cubic Br₄Cs₃Rb (Im3̄m, #229) was studied in HSEsol, where its volume equals 37 Å³/atom.
Within DFT-r2SCAN, tetragonal AgGaTe₄Zn₂ (I4̄, #82) is found to have a r2SCAN electronic dielectric constant of 8.97.
Within DFT-PBE, orthorhombic BLu₃O₆ (Cmc2₁, #36) is found to have a net magnetic moment μ of 0.0 Bohr magnetons per atom.
Within PBEsol+DMFT at 600 K with a fixed double counting, monoclinic Cl₃Fe₂ (Cm, #8) (double counting: fixed, kelvin: 600) is found to have a minimum of the magnetic-ion character at the VBM and at the CBM (DMFT, 0 if gapless or if the gap is set by a wide band) of 2 %.
Within PBEsol+DMFT at 600 K, cubic SnV₂Zr (Fm3̄m, #225) (double counting: following, kelvin: 600) is found to have a minimum of the magnetic-ion character at the VBM and at the CBM (DMFT, 0 if gapless or if the gap is set by a wide band) of 0.0 %.
Within DFT-r2SCAN, IrBO3 (R-3c) is found to have a D_calc of 9.05 g/cm^3, a signed distance to the hull of all other phases (positive above) of 102 meV/atom and a cohesive energy of 5.96 eV per atom.
triclinic BC₅₇CdNa₇ (P1, #1) was studied in DFT-r2SCAN, where its D_calc equals 2.17 g/cm^3, its signed distance to the hull of all other phases (positive above) equals 38 meV/atom, its cohesive energy equals 6.78 eV per atom and its D(EF) equals 0.22 per eV per atom.
BaLa2ThO6 (P-3m1) (temperature: 300) was studied in Boltzmann equation in PET-MAD, on a structure that the potential relaxed and DFT didn't, where its κC/(κP + κC) at 300 K (phonon BTE, ML potential) equals 16 %, its proportion of heat-carrying phonon scattering due to 4-phonon interactions at 300 K (Peierls-Boltzmann equation, machine-learning force field) equals 14 % and its phonon mean-free-path at a normalised accumulated thermal conductivity of 0.5 at 300 K (Peierls–Boltzmann equation, ML interatomic potential) equals 6.1 nm.
Ba2VO4 (I4/mmm) (double counting: following, kelvin: 600) was studied in PBEsol+DMFT at 600 K, where its minimum of the magnetic-ion character at the VBM and at the CBM (DMFT, 0 if gapless or if the gap is set by a wide band) equals 80 %.
When CdF6Pd (R-3) is measured, the volume is 13.40 Å³/atom (diffraction). Within DFT-r2SCAN, rhombohedral CdF₆Pd (R3̄, #148) is found to have a volume of 14 Å³/atom.
Within VASP (PBEsol with hybrid band edges), InSe with 20% GaSe, doped with 10^17.6 cm⁻³ Cd, grown at 650 °C with anion share 0.78 (remark: an upper limit) is found to have a log₁₀ of the free-hole density nh in cm⁻³ of 0.0000.
Within DFT (LDA), Mo3Ag (Pm-3m) is found to have a calculated energy band gap of 0.0 eV.
Within PBEsol+DMFT at 600 K, paramagnetic, monoclinic Li₅Ni₂O₈Sb (C2/m, #12) (double counting: following, kelvin: 600) is found to have an Eg (DMFT, paramagnetic) of 0.9 eV, a largest long-lived local moment along one axis in paramagnetic DMFT of 1.0 μB and a max. local √⟨m_z²⟩ (DMFT) of 1.37 μB.
tetragonal AlGaRu (P4/nmm, #129) was studied in DFT-r2SCAN, where its D_calc equals 7.91 g/cm^3, its cohesive energy equals 4.80 eV per atom and its D(EF) equals 0.07 per eV per atom.
Within DFT-HSE06, orthorhombic AlNa₃P₂ (Ibam, #72) is found to have a calculated minimum direct energy gap of 2.42 eV.
Within DFT-r2SCAN, tetragonal GeTh₂ (I4/mcm, #140) is found to have a phonon-limited resistivity at 300 K along the most conductive direction (r2SCAN) of 16.79 μΩ-cm.
Experiment gives SbF3 (Ama2) a density of 4.379 g/cm³ (orthorhombic, 294 K) and a cohesive energy of 352 kcal/mol (298 K). orthorhombic Swarts reagent (Ama2, #40) was studied in r2SCAN+rVV10, where its D_calc equals 4.78 g/cm^3, its signed distance to the hull of all other phases (positive above) equals -79 meV/atom and its cohesive energy equals 3.87 eV per atom.
Within DFT-PBEsol, cubic Ac₃Ra (Pm3̄m, #221) is found to have a volume of 45 Å³/atom.
Within DFT-PBE, trigonal Mg₃SSeTe (P3m1, #156) (2 GPa) is found to have a calculated energy band gap of 1.5 eV.
tetragonal HgLi₂Pb (P4/mmm, #123) was studied in PBEsol with the coupling to phonons, where its Sommerfeld constant γ equals 4.90 mJ/(mol K²).
orthorhombic Cd₂S₃Zn (Imm2, #44) was studied in DFT-PBEsol, where its volume equals 23 Å³/atom.
Measurements on VB (Cmcm) find a resistivity of 35 μΩ cm (CrB type). Within DFT-PBEsol, CrB-type vanadium monoboride (Cmcm, #63) is found to have a room-temperature resistivity of 9 μΩ-cm.
Within DFT-PBEsol, tetragonal As₄Ga₅Si₁₁ (P4̄m2, #115) is found to have an average linear CTE at 300 K from full quasi-harmonic PBEsol calculations of 3.5 10⁻⁶/K and a PBEsol percentage of the other modes' thermal expansion cancelled at 300 K by phonons that stiffen on expansion of 40 %.
Within DFT-r2SCAN, tetragonal Li₆NiSi₃Zn₂ (I4̄m2, #119) is found to have a volume of 13 Å³/atom.
trigonal Co₂O₆PtTl (P312, #149) was studied in DFT-r2SCAN, where its D_calc equals 7.07 g/cm^3, its signed distance to the hull of all other phases (positive above) equals 92 meV/atom and its cohesive energy equals 4.42 eV per atom.
hexagonal BaLiSb (P6₃/mmc, #194) was studied in DFT-r2SCAN, where its static k value equals 20.
Within DFT-PBEsol, trigonal NbSiTi (P3m1, #156) is found to have a lowest optical phonon frequency at Γ (imaginary shown as negative) of 190.3 cm⁻¹.
cubic caesium auride (Pm3̄m, #221) (under uniaxial strain of -2.4% in the [001] direction) was studied in PBE+D3(BJ) (remark: doubtful), where its electron band mass equals 0.24 m_0.
cubic Ag₄Ge₆Pd₇ (Im3̄m, #229) was studied in DFT-r2SCAN, where its net magnetic moment μ equals 0.0 Bohr magnetons per atom.
Within DFT-r2SCAN, rhombohedral Be₃Cr₂Ga (R3̄m, #166) (nonmagnetic calculation) is found to have a D_calc of 5.66 g/cm^3, a cohesive energy of 3.55 eV per atom and a D(EF) of 0.32 per eV per atom.
Within DFT-r2SCAN, orthorhombic NiRb₂Te₂ (Immm, #71) is found to have a D_calc of 4.74 g/cm^3, a signed distance to the hull of all other phases (positive above) of 27 meV/atom and a cohesive energy of 2.93 eV per atom.
Within DFT-PBEsol, rock-salt scandium monoantimonide (Fm3̄m, #225) (-0.5% equibiaxial strain in (110)) is found to have a calculated energy band gap of 0.0 eV.